Calculated properties

With DFT (r2SCAN), we obtain for La2CCl in R-3m, rhombohedral a formation energy of -1.26 eV per atom.

Calculations on CuGaSSe(010) surface in Cc, monoclinic (3.9 Å film) with DFT (r2SCAN) (remark: doubtful: it includes the strain energy of another functional's geometry) yield a surface energy of 0.38 J/m².

Measurements on CoAl (Pm-3m) at ambient pressure find a bulk modulus of 162 GPa. With DFT (PBEsol), we obtain for B2 cobalt aluminide (at 12 GPa) a bulk modulus of 245 GPa.

With HSE (33% exact exchange), we obtain for cubic GaN, doped with 10^15.6 cm⁻³ Mg, grown at 1000 °C with anion share 1 and 10^−1 bar of hydrogen, annealed at 800 °C (remark: hydrogen from H2 or its compound with the anion, whichever gives it the lower chemical potential) an acceptor level of 0.351 eV.

Calculations on ordered Mo0.75W0.25O3 in Im-3m, cubic with CHGNet 0.3.0 (machine-learned potential) yield an elastic Debye temperature of 618.9 K.

With PBE+D3(BJ), we obtain for a nanosheet of W3MoTe7Se in Pm, monoclinic (2 layers) a cleavage energy of 0.58 J/m².

Calculations on Nb6MoPd in R-3m, rhombohedral with r²SCAN+rVV10 yield a net magnetic moment of 0.00 μB per atom.

With DFT (PBE), we obtain for La5Tl2(001) surface in I4/mmm, tetragonal a surface energy of 0.55 J/m².

In experiments on YCuO2 (phase not stated), the optical gap is 3.5 eV. Calculations on delafossite YCuO2 in R-3m, rhombohedral with DFT (PBEsol) yield a computed band gap of 2.62 eV.

Measurements on ZrSnS3 (Pnma) find a band gap of 1.16 eV (powder, optical measurement). With hybrid DFT (HSE06), we obtain for ZrSnS3 in Pnma a computed least direct gap of 1.52 eV.

Calculations on 4H-SiC, doped with 10^16.7 cm⁻³ Ga, grown at 1550 °C with anion share 1 and 10^−1 bar of hydrogen with VASP (PBEsol) (remark: hydrogen from H2 or its compound with the anion, whichever gives it the lower chemical potential) yield a log10 of the holes per cm³ of 16.51, an acceptor level of 0.160 eV and a supersaturation of -0.898 eV.

With DFT (r2SCAN), we obtain for ordered Nb0.75Ta0.25N in P-6m2, hexagonal (on the lattice of Nb3VN4) a density of states within about 0.2 eV of the Fermi level of 0.162 states/eV per atom.

Calculations on Na5Au12 in I-4m2 with DFT (r2SCAN) yield a net magnetic moment of 0.00 μB per atom.

Calculations on antifluorite lithium sulfide with DFT (PBEsol) yield a static dielectric constant of 7.4.

Calculations on HfTi2B6 in R-3m, rhombohedral with PET-OMAD-S (machine-learned potential) yield a transverse speed of sound in a polycrystal of 5.686 km/s and an elastic Debye temperature of 894.8 K.

Calculations on NaTaP2 in R-3m, rhombohedral with DFT-LDA yield a density of states within about 0.2 eV of the Fermi level of 0.331 states/eV per atom and a mean Fermi velocity of 5.288 10⁵ m/s.

Calculations on ScAl3B2N6 in P1 with DFT (PBEsol) yield a hole mass (harmonic mean over directions) of 0.767 m_e.

With DFT (PBEsol), we obtain for ordered Mg0.5Cd0.5Se in P3m1, trigonal (on the lattice of MgZnSe2) a mean distance to the nearest neighbour of 2.491 Å and a mean distance from the Cd site to its 4 nearest neighbours of 2.543 Å.

Experiment gives ZnAl2O4 (Fd-3m) a = 8.1 Å (H1_1 (spinel type), diffraction) and a density of 4.62 g/cm³ (gahnite, 298 K). Calculations on zinc aluminate spinel with DFT (PBEsol) yield a lattice constant a of 8.098 Å, a density of 4.586 g/cm³, a mean distance to the nearest neighbour of 1.923 Å, a shortest distance from Al to its first shell of neighbours of 1.918 Å and a longest distance from Al to its first shell of neighbours of 1.918 Å.

Calculations on Cu2AlGaSe4 in I-4 with PET-OMAD-S (machine-learned potential) yield a shear modulus (Hill average) of 26.91 GPa, a Young's modulus (Hill average) of 71.38 GPa, a highest zone-centre vibration of the computed cell of 340.1 cm⁻¹, an energy of mixing from CuGaSe2 and CuAlSe2 in the I-42d structure of 1.295 meV/atom, a Poisson's ratio (Hill average) of 0.327 and a longitudinal speed of sound in a polycrystal of 4.465 km/s.

With DFT (r2SCAN), we obtain for Zr3Os3Si2B in P-62m, hexagonal a density of 11.19 g/cm³, an energy above competing phases of 37 meV/atom, a cohesive energy of 7.15 eV/atom and a states at Fermi level of 0.38 per eV per atom.

As measured, ZnTe (F-43m) at ambient pressure has a hole mobility of 75 cm²/(V s) (300 K, Hall mobility, Hall effect). As measured, ZnTe (zincblende, F-43m) at ambient pressure has an electron mobility of 330 cm²/(V s). With PBEsol on HSE06 bands with spin–orbit coupling, we obtain for zinc-blende ZnTe (at 1 GPa) an electron mobility at 300 K (mean over directions) of 1484 cm²/(V s) and a hole mobility at 300 K (mean over directions) of 185.6 cm²/(V s).

With r²SCAN+rVV10, we obtain for BiGeVO6 in P312 a formation energy of -2.00 eV per atom.

Experimentally, ZnSe (F-43m) has a band gap of 2.6 eV (cubic). With GW (G₀W₀@PBE), we obtain for sphalerite zinc selenide a computed smallest direct gap of 2.385 eV.

Calculations on UC2Te in C2/m, monoclinic with DFT (r2SCAN) yield a density of 7.45 g/cm³, an energy above competing phases of 74 meV/atom, a cohesive energy of 6.23 eV/atom and a states at Fermi level of 0.30 per eV per atom.

When WOBr3 (phase not stated) is measured, the density is 5.87 g/cm³. Calculations on WOBr3 in P42nm with DFT (r2SCAN) yield a density of 5.38 g/cm³, an energy above competing phases of 12 meV/atom and a cohesive energy of 4.05 eV/atom.

Calculations on K2CuNbSe4 in Fddd, orthorhombic with hybrid DFT (HSE06) yield a computed least direct gap of 2.30 eV.

Calculations on cubic boron phosphide (-1.2% uniaxial strain along [111]) with GFN1-xTB (tight binding) yield an energy relative to the unstrained cell of 1.958 meV/atom and a uniaxial stress, positive in tension of -4.412 GPa.

Experimentally, Li4SnSe4 (Pnma) has a density of 3.791 g/cm³ (orthorhombic, single crystal, calculated from X-ray cell). Calculations on Li4SnSe4 in Pnma with r²SCAN+rVV10 yield a density of 3.78 g/cm³, an energy above competing phases of -2 meV/atom and a cohesive energy of 3.41 eV/atom.

Experiment gives BaFe2O4 (Cmc21) a volume of 15.47 Å³/atom (diffraction). Calculations on barium monoferrite in I-4, tetragonal with a learned potential, on a structure that the potential relaxed and DFT didn't yield a volume by a learned potential, on a structure that it relaxed and DFT didn't of 16.88 Å³ per atom, a formation energy by a learned potential, on a structure that it relaxed and DFT didn't of -2.118 eV per atom and an energy above rivals by a learned potential, on a structure that it relaxed and DFT didn't of 77 meV per atom.

In the lab, unstrained TiCoSb (F-43m) shows a thermal conductivity of 12 W/(m K) (300 K) and a thermal conductivity of 24 W/(m K) (polycrystal, 300 K, measured total). With DFT (PBEsol), we obtain for half-Heusler titanium cobalt antimonide (-1.2% biaxial strain in the (001) plane) a lowest optical phonon at the zone centre (negative if imaginary) of 233.2 cm⁻¹, a mean lattice thermal conductivity at 300 K of 26.59 W/(m K), a lattice thermal conductivity across the c axis at 300 K of 27.07 W/(m K), a lattice thermal conductivity along the c axis at 300 K of 25.65 W/(m K) and a mean lattice thermal conductivity at 300 K with a single isotope of each element of 27.25 W/(m K).

With r²SCAN+rVV10, we obtain for Tl2Se3Cl2 in C2, monoclinic an energy above competing phases of 29 meV/atom.